DFT results

Cs3Y2(NH2)9 (No. 167), (11-20) face, outermost layer 2 H, subsurface 2 H and 2 Cs, from the bulk band edges; HSE06; VBM depth below vacuum: 4.39 eV
ZnCoP2O7 (No. 2); r2SCAN+U; number of 3d electrons per zinc atom in filled states: 10; band center ε_3d − E_VBM of occupied Zn states: -5.04 eV; number of 3d electrons per cobalt atom in filled states: 7.2; band center ε_3d − E_VBM of occupied Co states: -2.33 eV; number of 3p electrons per phosphorus atom in filled states: 1.1; band center ε_3p − E_VBM of occupied P states: -6.25 eV
Zr3Nb (No. 63); r2SCAN; Zr–Nb nearest-neighbor distance: 2.96 Å; Zr–Zr nearest-neighbor distance: 3.05 Å
Fr2AuCl5 (No. 107); HSE06; calculated min. direct gap: 2.07 eV; calculated fundamental gap including spin–orbit effects: 1.78 eV; calculated lowest direct energy gap with spin–orbit effects: 2.10 eV
BiGa2SbO8 (Cmmm); r2SCAN; hole effective mass along the a axis: 1.2 m₀; hole effective mass along the b axis: 1.7 m₀; hole effective mass along the c axis: 2.0 m₀
In2GaP3 (No. 12); rMS-RPBEl; density of states within about 0.4 eV of the Fermi energy: 0.469 states/eV per atom
zinc-blende InN; PBE0; cell volume per atom: 15.5 Å³ per atom [experimental value: InN (P63mc): volume 15.39 Å³/atom (diffraction)]
Ta2CoIr3 (No. 166); r2SCAN; bulk elastic modulus: 309 GPa
Sr2InAlO5 (No. 36); r2SCAN; u_rms(Sr) along a at 298 K: 0.070 Å; rms displacement of Sr along the b axis at 298 K: 0.088 Å; u_rms,∥c(Sr, 298 K): 0.089 Å; u_rms(In) along a at 298 K: 0.060 Å; rms displacement of In along the b axis at 298 K: 0.078 Å; u_rms,∥c(In, 298 K): 0.079 Å
(GaxGd1−x)2O3 (x = 0.9165) (No. 12), chemically disordered alloy; r2SCAN; formation energy: -2.18 eV per atom
MnFe3(PO4)4 (No. 31); r2SCAN+U; E_hull: 7 meV/atom; D_calc: 3.64 g/cc
V4N3 (No. 139); HSE06; largest magnitude of the magnetisation integrated over one V-centred atomic sphere: 1.21 Bohr magnetons
Cs4Np3O10 (No. 139); r2SCAN; N(E_F) with SOC: 0.17 per eV per atom
ordered Mg0.25Hg0.75S0.25Se0.75 (No. 156); PBEsol; formation energy: -0.43 eV per atom
La3RuSbSiO2Br (No. 129); r2SCAN; total magnetic moment per atom: 0.00 μ_B/atom
Sc3ZrN3 (I-43m); G0W0 from r2SCAN; hot-electron lifetime at 2 eV (G0W0): 3.8 fs; electron inelastic mean free path λ at 2 eV in the G0W0 approximation: 0.8 nm; electron inelastic mean free path λ at 5 eV in the G0W0 approximation: 0.2 nm; G0W0 quasiparticle lifetime of holes 2 eV below the Fermi level: 2.1 fs; hole λ_inel (2 eV, G₀W₀): 0.3 nm